First-principles data

compound & symmetry & case & measured & functional & theoretical energy band gap [eV] \\
\hline
FeMg$_{2}$SbO$_{6}$ & R3 & - & - & HSE06 hybrid DFT & 3.8 \\
Y$_{2}$ON & R$\bar{3}$m & - & - & r2SCAN meta-GGA & 0.0 \\
barium metaniobate (BaNb$_{2}$O$_{6}$) & C2/m & - & BaNb2O6 (C2221): band gap 3.77 eV (powder, diffuse reflectance) & HSE06 hybrid DFT & 5.0 \\
MgThN2 & Pnma & - & - & HSE06 hybrid DFT & 1.2 \\
In$_{2}$Pt$_{3}$Sb & C2/c & - & - & r²SCAN+rVV10 & 0.0 \\
Y$_{4}$NS$_{3}$ & Cmmm & - & - & r2SCAN meta-GGA & 0.0 \\
CdTl$_{2}$I$_{2}$Cl$_{2}$ & I4/mmm & - & - & HSE06 hybrid DFT & 2.9 \\
Sn(OH)Cl & C2/m & - & - & HSE06 hybrid DFT & 3.2 \\
GaAlN2 & P-3m1 & - & - & r2SCAN meta-GGA & 2.8 \\
AlInSb$_{2}$ & P3m1 & -2.25% biaxial strain in the (0001) plane, other dimensions held & - & r²SCAN0 & 2.0 \\
Th$_{2}$CeLaN$_{4}$ & P2/m & - & - & HSE06 hybrid DFT & 0.0 \\
Ru$_{3}$FeCo$_{4}$ & Im$\bar{3}$m & - & - & SCAN+rVV10 & 0.0 \\
CF$_{5}$NS$_{2}$ & P$\bar{1}$ & +2% biaxial strain in the (100) plane, other dimensions held & - & r²SCAN+D3(BJ) & 3.5 \\
MgInGaO4 & R3m & - & - & r2SCAN meta-GGA & 2.8 \\
Ti$_{4}$CAs$_{2}$ & Pbam & - & - & r2SCAN meta-GGA & 0.0 \\
HfNbTi2C4 & P2/m & - & - & optB86b-vdW & 0.0 \\
CuLaTe$_{2}$ & P$\bar{4}$2$_{1}$m & - & - & SCAN0 & 2.4 \\
Zn$_{3}$HgS$_{4}$ & Cm & at 2 GPa & - & r²SCANh & 2.3 \\
KCsSe & P4/nmm & - & - & DSH & 3.9 \\
C$_{11}$H$_{14}$O$_{4}$ & P2$_{1}$ & - & - & HSE06 hybrid DFT & 5.4 \\
AlYbAsO & Pmc2$_{1}$ & - & - & HSE06 hybrid DFT & 1.4 \\
AlGa$_{2}$BP$_{4}$ & Amm2 & -4.5% uniaxial strain along [010] & - & HSE06 hybrid DFT & 1.3 \\
Sr$_{3}$GeAs$_{4}$ & Pnma & - & - & HSE06 hybrid DFT & 1.2 \\
FeCuIO$_{6}$ & Pc & - & - & HSE06 hybrid DFT & 2.8 \\
PuCoBaO$_{6}$ & P$\bar{3}$1c & - & - & r²SCAN+U & 1.4 \\
TlNaAg2Se2 & P-3m1 & on the lattice of KNaAg2Se2 & - & TPSSh & 0.5 \\
PuNiKS$_{3}$ & Cmcm & - & - & HSE06 hybrid DFT & 0.0 \\
zinc oxide (ZnO) & - & +1.2% biaxial strain in the (10-10) plane & unstrained ZnO (P63mc): band gap 3.4 eV (298 K) & DD-r²SCANH & 3.2 \\
CBBF (CsBe$_{2}$(BO$_{3}$)F$_{2}$) & R32 & - & optical gap 8.23 eV (UV absorption edge) & r²SCANh & 7.5 \\
Rh$_{2}$Ti$_{6}$N & P2$_{1}$/c & - & - & r2SCAN meta-GGA & 0.0 \\
MnGeOS & P4/nmm & - & - & HSE06 hybrid DFT & 0.0 \\
Hg2ReF6 & P-31m & - & - & HSE06 hybrid DFT & 0.0 \\